Computed values

We ran DFT (r2SCAN) on Zr2Ge2SbTe in P21/m and found that its total magnetic moment per atom is 0.00 Bohr magnetons per atom. We ran DFT (r2SCAN) on Hf2Nb3 in I4/mmm and found that its flat-surface solar absorptance is 32 %, its −ε1/ε2 at 633 nm is 0.81, its reflectivity R(λ = 633 nm) is 63 % and its daylight transmission through a film of thickness 10 nm is 38 %. When A15 GaMo3 is calculated with DFT (r2SCAN), the formation energy from the elements is -0.19 eV per atom. Measurements on it find a formation enthalpy of -66.4 kJ/mol (powder, high-temperature direct synthesis calorimetry). When rock-salt SbY is calculated with DFT (r2SCAN), the Drude plasma frequency calculated with r2SCAN is 2.11 eV, the electrical resistivity of a square nanowire 8 nm wide at 300 K (r2SCAN) is 94.3 uOhm cm, the electrical resistivity due to phonon scattering at 77 K, calculated with Ziman's formula and the r2SCAN functional is 3.85 uOhm cm, the temperature coefficient of resistivity (TCR) due to electron-phonon scattering at 300 K, calculated with r2SCAN is 0.36 % per K, the Drude relaxation time at 300 K (r2SCAN) is 45.4 fs and the resistivity ratio of the least conductive to the most conductive direction at the r2SCAN level is 1. We ran PET-OMat-S (machine-learned potential) on fluorite-type NiSi2 (-1.5% strain applied along the [001] axis) and found that its V/N is 13.3 Å^3/atom. Experiment gives unstrained NiSi2 (Fm-3m) a volume of 13.17 Å³/atom (diffraction). We ran DFT (r2SCAN) on Gd2Sb4Zn in I-4m2 and found that its V/N is 26.9 Å^3/atom. When half-Heusler NiSiTi (+1.2% strain applied along the [001] axis) is calculated with DFT-LDA, the hole conductivity effective mass (directional harmonic mean) is 1.137 mₑ and the E_strain is 1.365 meV/atom. We ran r²SCAN+rVV10 on HfS2 in P6_3mc and found that its V/N is 22.6 Å^3/atom. When CsPtRb in Pnma is calculated with hybrid DFT (HSE06), the calculated bandgap is 2.33 eV. We ran DFT (r2SCAN) on Co2Cu2Ni in R-3m and found that its V/N is 11.0 Å^3/atom. When Na2PdZnH6 in Fm-3m is calculated with r²SCAN with the coupling to phonons, the γ (r2SCAN) is 3.73 mJ/(mol K²). We ran DFT (PBE) on AgCuTi2 in P3m1 and found that its near-Fermi-level density of states (DOS, window half-width ≈ 0.2 eV) is 0.845 states/eV per atom and its Fermi velocity averaged over the Fermi surface is 1.972 10⁵ m/s. When 4H-SiC in P63mc (started as P63mc (form 1)) is calculated with DFT (PBE), the V/N is 10.5 Å^3/atom. Experiment gives SiC (24-layer polytype, R3m) a volume of 10.37 Å³/atom (diffraction). We ran hybrid DFT (HSE06) on Cs2PdBr6 in P-3m1 and found that its calculated minimum direct energy gap is 1.68 eV. We ran DFT (r2SCAN) on a Na dopant on a Mg site in In2MgS4 in I4_1/amd (site fraction 1/4) and found that its total spin moment per cell is 1 μB and its maximum site-projected spin moment is 0.119 μB. We ran VASP (PBEsol) on Mg-doped GaSe (10^19 cm⁻³) grown at 900 °C with an anion share of 1 and found that its log₁₀ of the hole density in cm⁻³ is 18.78, its acceptor level EA is 0.0670 eV and its base-10 logarithm of the compensating charge per cubic centimeter is 18.06.